[lab-measured] Ce2PdIn8 (tetragonal Ho2CoGa8 type, P4/mmm, 11 atoms per cell, single crystal, single-crystal X-ray diffraction): conventional cell volume = 268 Å³
[lab-measured] C6H9O4N15 (P-1, Z = 2, 102 K, diffraction): conventional cell volume = 648 Å³
[lab-measured] CdCl2 (C19, R-3m, hexagonal axes, Z = 3): conventional cell volume = 224 Å³
[lab-measured] Co2AlTa (L2_1 (Heusler), Fm-3m, Z = 4): conventional cell volume = 208 Å³
[lab-measured] NbGe2 (C40, P6222, 9 atoms per cell): conventional cell volume = 146 Å³
[lab-measured] PrNi5 (P6/mmm, 6 atoms per cell, diffraction): conventional cell volume = 85 Å³
[lab-measured] C9H7NO2 (P-1, Z = 2, 100 K, diffraction): conventional cell volume = 362 Å³
[lab-measured] IrS2 (Pnma, Z = 8, diffraction): conventional cell volume = 397 Å³
[lab-measured] ZnH2C4S6N4 (Pbcn, Z = 4, 293 K, diffraction): conventional cell volume = 1130 Å³
[lab-measured] YMnO3 (P63cm, Z = 6, diffraction): conventional cell volume = 375 Å³
[lab-measured] PI3 (P63, Z = 2): conventional cell volume = 326 Å³
[lab-measured] Y4CoB13 (P4/mnc, Z = 2, diffraction): conventional cell volume = 402 Å³
[lab-measured] AgSbS2 (C2, Z = 4, diffraction): conventional cell volume = 369 Å³
[lab-measured] LiNi2Sn (Fm-3m, Z = 4, diffraction): conventional cell volume = 212 Å³
[lab-measured] LiV2O5 (Cmcm, Z = 4, diffraction): conventional cell volume = 401 Å³
[lab-measured] Sn2SbS2I3 (alloy, Cmcm, 32 atoms per cell, single-crystal X-ray diffraction): conventional cell volume = 983 Å³
[lab-measured] Li2CdGeS4 (Pmn21, 16 atoms per cell, single crystal, 295 K, single-crystal X-ray diffraction): conventional cell volume = 338 Å³
[lab-measured] C7H13ClN2O (P-1, 48 atoms per cell, diffraction): conventional cell volume = 456 Å³
[lab-measured] MgCO3 (magnesite, R-3c, hexagonal axes, Z = 6): conventional cell volume = 279 Å³
[lab-measured] KNdO2 (α-NaFeO2 type, R-3m, hexagonal axes, 12 atoms per cell, X-ray powder diffraction): conventional cell volume = 208 Å³
[lab-measured] NiCo2S4 (Fd-3m, 56 atoms per cell, X-ray powder diffraction): conventional cell volume = 827 Å³
[lab-measured] Cu2Sb (tetragonal, P4/nmm, 6 atoms per cell): conventional cell volume = 97 Å³
[lab-measured] ZnC12O10N10H12S2 (P-1, Z = 1, 293 K, diffraction): conventional cell volume = 516 Å³
[lab-measured] Tm (hcp, P63/mmc, 2 atoms per cell): conventional cell volume = 60 Å³
[lab-measured] V2PC (MAX phase, P63/mmc, Z = 2): conventional cell volume = 89 Å³
[lab-measured] LiC12 (P6/mmm, 13 atoms per cell, in situ neutron powder diffraction): conventional cell volume = 112 Å³
[lab-measured] Ti3Al (P63/mmc, Z = 2): conventional cell volume = 133 Å³
[lab-measured] H10PtC4N2Cl2O2 (P-1, 21 atoms per cell, 100 K, diffraction): conventional cell volume = 230 Å³
[lab-measured] UAl3 (L12, Pm-3m, Z = 1): conventional cell volume = 77 Å³
[lab-measured] NaMnH3C3O6 (P213, Z = 4, 153 K, diffraction): conventional cell volume = 798 Å³
[lab-measured] BaPt5 (CaCu5 type, P6/mmm, Z = 1, quenched high-temperature phase): conventional cell volume = 114 Å³
[lab-measured] C12H14Ru (P212121, Z = 4, 100 K, diffraction): conventional cell volume = 938 Å³